DFT results

- tetragonal NbRu3Si2 [P4/mmm, tetragonal]: r2SCAN average volume per atom 13 A^3/atom
- CoSb3 [Im-3]: PBE+U bulk elastic modulus 83 GPa; vs observed: bulk modulus 95 GPa (skutterudite (CoAs3 type), powder, high-pressure XRD)
- monoclinic Tl2TbBiS4 [P2/m, monoclinic]: r2SCAN+rVV10 me* 0.26 mₑ
- Ag3ZnIn [P21/m], (20-1) surface: r2SCAN workfunction 4.3 eV
- hexagonal Ti4AuSnC2 [P-6m2, hexagonal]: r2SCAN E_f -0.8 eV per atom
- CaZn(CO3)2 [R-3], at 300 K: r2SCAN frequency at 50% cumulative lattice thermal conductivity 77 1/cm, frequency at 90% cumulative lattice thermal conductivity 195 1/cm
- ZnCo2O4 [Fd-3m]: B3LYP calculated band-gap energy 4.1 eV; vs observed: ZnCo2O4 (Fd-3m): optical gap 2.26 eV (film, optical transmission)
- Sr2Zr3O8 [C2/m], at 600 K: r2SCAN lattice thermal conductivity along the a axis within a single 100 nm grain 2.0 W m⁻¹ K⁻¹, phonon thermal conductivity in the b direction inside one 100 nm grain 2.8 W m⁻¹ K⁻¹, c-axis lattice thermal conductivity of a single 100 nm grain 3.0 W m⁻¹ K⁻¹
- monoclinic Sc3Cu4Ga2 [C2/m, monoclinic]: r2SCAN gallium 4p occupation number per atom 2.9, Ga 4p-band center vs. EF (occupied states) -2.52 eV
- La8SnSb5 [I-4]: r2SCAN+rVV10 principal component of the electric field gradient at the tin site 3.88 ×10²¹ V/m², asymmetry parameter η of the Sn EFG tensor 0.00
- tetragonal AgPbInF6 [P4_2nm, tetragonal]: r2SCAN shifted to the HSE06 gap direct absorption onset at α = 1 μm⁻¹ 5.04 eV, calculated energy difference ΔE (absorption onset minus band gap) 0.21 eV, direct absorption onset at α = 10 μm⁻¹ 5.13 eV, coefficient of direct absorption for 589 nm light 0.00 per μm, ideal PCE at 0.5 μm absorber thickness (direct transitions only) 0.0 %
- tetragonal Rb2ZnSiTe4 [I-42m, tetragonal]: r2SCAN+rVV10 shifted to the HSE06 gap no(589 nm) 2.62, nc(589 nm) 2.95
- orthorhombic TaNbMn [Imma, orthorhombic]: HISS (remark: doubtful: the cell isn't fully relaxed) average volume per atom 17 A^3/atom
- orthorhombic Nb2P [Pnma, orthorhombic]: PBEsol mass per unit volume 7.761 g/cm3, mean nearest-neighbour (NN) spacing 2.514 Å, lattice constant a 6.630 Å, b-axis length 3.425 Å, c 8.171 Å, Nb-site bond distance averaged over the first neighbor shell 2.892 Å
- orthorhombic Ba4As [Fdd2, orthorhombic]: r2SCAN+rVV10 average volume per atom 55 A^3/atom
- stannite-type CZGS, germanium-on-zinc antisite: r2SCAN with HSE06 band edges (remark: further charges may be stable) ZPL (e⁻ capture at q = +1) 1.02 eV, reorganization energy for electron capture by the q = +1 defect 0.28 eV, mean phonon energy Eph for capture of an electron by the +1 charge state 34 meV, lower bound on the HR factor for electron capture at charge +1 8.2, classical barrier for electron capture by multiphonon emission at a center of charge +1 0.49 eV, PL peak position for radiative electron capture by the +1 charge state 0.74 eV
- bismuthinite (bismuth(III) sulfide) [Pnma, orthorhombic], nitrogen replacing sulfur, Wyck. 4c, x/a = 0.21, y/b = 0.25, z/c = 0.31: r2SCAN+rVV10 with HSE06 band edges ZPL (e⁻ capture at q = 0) 1.48 eV, mean phonon energy Eph for capture of an electron by the 0 charge state 20 meV
- orthorhombic lithium orthogermanate (Li4GeO4) [Cmcm, orthorhombic]: HSE06 calculated band-gap energy 6.2 eV
- orthorhombic ScNiIrZn [Pmmm, orthorhombic]: r2SCAN zinc 3d occupation number per atom 9.9, Zn 3d-band center vs. EF (occupied states) -7.46 eV
- monoclinic P2S7 [P2_1/c, monoclinic], arsenic replacing sulfur, Wyckoff position 4e at (0.4, 0.74, 0.66): HSE06 (+/0) CTL above the VBM 0.88 eV, (+/0) CTL below the CBM 2.08 eV, (0/-) CTL above the VBM 2.01 eV, (0/-) CTL below the CBM 0.96 eV
- monoclinic trivanadium tetrasulfide (V3S4) [C2/m, monoclinic]: r2SCAN shear modulus of elasticity 64.3 GPa, E-modulus 154 GPa, Poisson's coefficient ν 0.20, mass per unit volume 4.01 g/cm3, K 83.3 GPa, universal anisotropy 0.24
- cubic ordered Cd0.75Zn0.25Se [P-43m, cubic], cadmium-on-zinc antisite, at the chemical potential limit most favorable to the defect: r2SCAN+rVV10 with HSE06 band edges E_form at the VBM (q = 0) -0.03 eV
- R-3m SnSb2Te4(0001) with a P2_1/c XeF4(11-1) overlayer: r2SCAN+rVV10 work of separation W_sep 0.205 J m⁻², shortest film–substrate distance 3.09 Å, interface dipole potential 0.388 eV
- triclinic MnPd4Pt2 [P1, triclinic]: r2SCAN absolute local spin moment on Mn including SOC 4.17 μ_B, absolute local spin moment on Pt including SOC 0.08 μ_B